Task: estimate the r2SCAN meta-GGA result for K5H3F2 in C2/m.
Answer: r2SCAN band gap before spin-orbit correction 4.34 eV

Task: estimate the r2SCAN meta-GGA result for CsAgTiF6 in P312.
Answer: r2SCAN band gap before spin-orbit correction 3.02 eV

Q: What does r2SCAN meta-GGA give for Cs3RbW2S8 in P-3m1?
A: The r2SCAN band gap before spin-orbit correction is 2.46 eV.

Task: estimate the r2SCAN meta-GGA result for schmitterite (UTeO5) in Pbcm.
Answer: r2SCAN band gap before spin-orbit correction 2.34 eV

Q: What does r2SCAN meta-GGA give for anhydrite-type NaClO4?
A: The r2SCAN band gap before spin-orbit correction is 6.63 eV.

Task: estimate the r2SCAN meta-GGA result for PbHBrF2 in P21/m.
Answer: r2SCAN band gap before spin-orbit correction 3.70 eV

Q: What does r2SCAN meta-GGA give for BaMg2(PO4)2 in P-3?
A: The r2SCAN band gap before spin-orbit correction is 5.49 eV.

Q: What does r2SCAN meta-GGA give for α-SrAl2O4?
A: The r2SCAN band gap before spin-orbit correction is 4.92 eV.
When it is measured, the band gap is 6.5 eV.

Q: What does r2SCAN meta-GGA give for Mg6Bi2AsN in Fm-3m?
A: The r2SCAN band gap before spin-orbit correction is 0.70 eV.

Q: What does r2SCAN meta-GGA give for C7H7ClN2O3 in C2/c?
A: The r2SCAN band gap before spin-orbit correction is 2.11 eV.

Task: estimate the r2SCAN meta-GGA result for C12H15NO5 in P21.
Answer: r2SCAN band gap before spin-orbit correction 2.79 eV

Q: What does r2SCAN meta-GGA give for C2H12Cl4N6Zn in P-1?
A: The r2SCAN band gap before spin-orbit correction is 5.47 eV.

Task: estimate the r2SCAN meta-GGA result for Ag2SiF6 in C2/m.
Answer: r2SCAN band gap before spin-orbit correction 3.00 eV

Task: estimate the r2SCAN meta-GGA result for CsNa2BS3 in Pmmn.
Answer: r2SCAN band gap before spin-orbit correction 2.80 eV

Task: estimate the r2SCAN meta-GGA result for CsBiGeCl6 in P312.
Answer: r2SCAN band gap before spin-orbit correction 3.48 eV

Q: What does r2SCAN meta-GGA give for RbTa3O6(SeO3)2 in P-3m1?
A: The r2SCAN band gap before spin-orbit correction is 3.17 eV.